DFT results

Q: What does r2SCAN, Reuss's bound at 300 K give for HfN4Zr2 (Fd-3m)?
A: The Reuss bulk modulus at 300 K by r2SCAN is 214.9 GPa.

Task: estimate the DFT (r2SCAN) result for Cs3F10RbSb2 (Amm2).
Answer: volume 20.7 Å³ per atom

Task: estimate the r2SCAN+U result for CeLi2NiO4 (I-4m2).
Answer: formation energy -2.41 eV per atom

Q: What does r2SCAN+rVV10 give for Hg8Mo3O13 (P2/c)?
A: The formation energy is -1.23 eV per atom.

Q: What does DFT (r2SCAN) give for LaGaTeO6 (P-31c)?
A: The mean on site force constant (La) is 151 N/m, the mean on site force constant (Ga) is 285 N/m, the mean on site force constant (Te) is 765 N/m and the mean on site force constant (O) is 225 N/m.

Task: estimate the DFT (r2SCAN) result for Cs2KAsO4 (P21/m).
Answer: energy above hull 0.0 meV/atom, cohesive energy 3.93 eV/atom and density 4.25 g/cm³

Q: What does optB88-vdW give for RuNiSi2 (Cm)?
A: The density of states within about 0.2 eV of the Fermi level is 0.312 states/eV per atom and the mean Fermi velocity is 3.252 10⁵ m/s.

Q: What does LC-ωPBE give for Ca2Ge (Fm-3m) (under biaxial strain of +1.5% in the (001) plane, other dimensions fixed)?
A: The computed smallest direct gap is 5.053 eV.

Task: estimate the DFT (r2SCAN) result for IrMgPt2 (Cmmm).
Answer: colour CIELAB (L*) 87, colour CIELAB (a*) -1, colour CIELAB (b*) 4 and colour CIELAB (C*) 5

Task: estimate the DFT (r2SCAN) result for the (011) facet of Al3KO5 (P2_12_12_1).
Answer: surface energy 1.14 J/m²

Task: estimate the DFT (r2SCAN) result for Al4CoCuY2 (Amm2).
Answer: field gradient Vzz (Co) 3.43 ×10²¹ V/m², field gradient's asymmetry (Co) 0.39, quadrupole coupling size (Co) 34.8 MHz, highest NQR line (Co) 7.34 MHz, field gradient Vzz (Cu) 3.27 ×10²¹ V/m² and field gradient's asymmetry (Cu) 0.32

Q: What does DFT (r2SCAN) give for AmMgO6Si2 (C2/c)?
A: The formation energy is -3.05 eV per atom.

Task: estimate the DFT (r2SCAN) result for Au2CuF8 (P2_1/c).
Answer: rms displacement at 298 K (Cu, a) 0.096 Å, rms displacement at 298 K (Cu, b) 0.100 Å, rms displacement at 298 K (Cu, c) 0.124 Å, rms displacement at 298 K (Au, a) 0.105 Å, rms displacement at 298 K (Au, b) 0.100 Å and rms displacement at 298 K (Au, c) 0.117 Å

Q: What does evGW0 give for Au2K2S4Sn (P-1) (geometry from r2SCAN plus rVV10 nonlocal correlation)?
A: The computed band gap is 3.43 eV.
In experiments on Au2K2S4Sn (P-1), the band gap is 2.75 eV (triclinic).

Task: estimate the vdW-DF-cx result for β-cristobalite SiO2 (I-42d).
Answer: volume 14.4 Å³ per atom
Experimentally, SiO2 (P3121) has a volume of 12.62 Å³/atom (diffraction).

Q: What does r2SCAN+rVV10 give for F8HfSn2 (C2/m)?
A: The electron effective mass is 1.20 electron masses.